First-principles data

compound & symmetry & case & observed & functional & remark & volume [Å³/atom] \\
\hline
Ta$_{2}$Ni & Fmmm & - & Ta2Ni (I4/mcm): volume 15.55 Å³/atom (diffraction) & HSE06 & - & 15.4 \\
Na$_{4}$LiVCl$_{8}$ & Cmmm & - & - & r²SCAN+U & - & 23.9 \\
C$_{14}$H$_{4}$S$_{12}$ & P2$_{1}$ & ε_[100] = -0.8%, uniaxial & unstrained C14H4S12 (P21): volume 16.21 Å³/atom (210 K, diffraction) & rVV10 & doubtful: the cell isn't fully relaxed & 15.7 \\
fcc Ar & Fm-3m & - & - & rVV10 & - & 34.1 \\
Mg2Ag7In2 & Imm2 & - & - & r²SCAN & - & 19.1 \\
α-VIr & Cmmm & - & volume 13.67 Å³/atom (diffraction) & PET-OMat-S (machine-learned potential) & - & 13.8 \\
ScSe2 & P-1 & - & - & r²SCAN+rVV10 & - & 25.2 \\
BaFeSi$_{4}$O$_{10}$ & P4/nmm & - & BaFeSi4O10 (P21212): volume 13.62 Å³/atom (diffraction) & r²SCAN+U & - & 14.4 \\
CaCO$_{3}$ (calcium carbonate) & Cmcm & - & CaCO3 (R-3c): volume 12.22 Å³/atom (diffraction) & r²SCAN & - & 14.6 \\
La$_{4}$BiS$_{7}$ & P-4m2 & under 4 GPa pressure & - & r²SCAN & - & 23.1 \\
ZrSi2 & Pnma & - & ZrSi2 (Cmcm): volume 16.79 Å³/atom (diffraction) & r²SCAN & - & 17.0 \\
Mg14NbZn & Amm2 & - & - & r²SCAN & - & 21.3 \\
TiNb2NiSi4 & Pm & - & - & HSE06 & - & 14.5 \\
Zr4ZnCdC2 & P-6m2 & - & - & PBEsol & - & 17.2 \\
RbCdCl$_{2}$Br & P4/mmm & - & - & r²SCAN0 & - & 29.8 \\
ThU$_{3}$S$_{4}$ & Cmmm & - & - & r²SCAN & - & 22.4 \\
LiLaCoCu & C2 & - & - & r²SCAN+rVV10 & - & 18.5 \\
Ba$_{2}$Ga$_{2}$TaNbO$_{10}$ & P-1 & - & - & r²SCAN & - & 14.3 \\
AlZr$_{3}$ & P6$_{3}$/mmc & - & AlZr3 (Pm-3m): volume 21.18 Å³/atom (diffraction) & EAM (force field) & - & 22.3 \\
Ba$_{4}$Mg$_{4}$Cu$_{3}$Ag & I4mm & - & - & r²SCAN & - & 30.7 \\
Ru$_{2}$NiAl$_{3}$ & P-3m1 & under 7.5 GPa pressure & - & PET-OMat-S (machine-learned potential) & - & 12.5 \\
Ta$_{2}$Ru & P4/mmm & - & - & r²SCAN & - & 16.5 \\
FeNi$_{2}$Zn & Cmmm & - & - & r²SCAN & - & 11.5 \\
MgV$_{2}$O$_{4}$ & Cmcm & - & MgV2O4 (Fd-3m): volume 10.66 Å³/atom (diffraction) & PBEsol & - & 9.3 \\
C$_{21}$H$_{16}$Cl$_{2}$O & C2/c & - & - & r²SCAN+rVV10 & - & 10.0 \\
SrPt$_{2}$Hg$_{3}$ & P6/mmm & - & - & PBEsol & - & 22.0 \\
Pr$_{2}$TiO$_{5}$ & Pnma & - & - & r²SCAN & - & 15.2 \\
InSnAsSe & P3m1 & - & - & r²SCAN+rVV10 & - & 29.6 \\
TiW$_{6}$Al & R-3m & - & - & r²SCAN & - & 15.7 \\
Ba$_{2}$BiSbO$_{6}$ & R-3 & -1% equibiaxial strain in (0001) & unstrained Ba2BiSbO6 (R-3): volume 15.66 Å³/atom (diffraction) & PET-MAD-S 1.6 (machine-learned potential) & - & 15.6 \\
Nb$_{2}$W$_{5}$ & R-3m & +0.5% equibiaxial strain in (0001) & - & r²SCAN+SOC & - & 16.5 \\
L11 PtCu & - & under 3 GPa pressure & - & PBEsol & - & 13.2 \\